| Formula | Space group | lab value | Functional | Bulk modulus [GPa] |
|---|---|---|---|---|
| mazorite (Ba3(PO4)2) | - | - | DFT-r2SCAN | 80 |
| rhombohedral SrBi2Se4 | #166 | - | r2SCAN+rVV10 | 36 |
| HfNbMn3Fe | P63mc | - | DFT-r2SCAN | 115 |
| B2 TiCo | - | bulk modulus 154 GPa | vdW-DF-cx | 177 |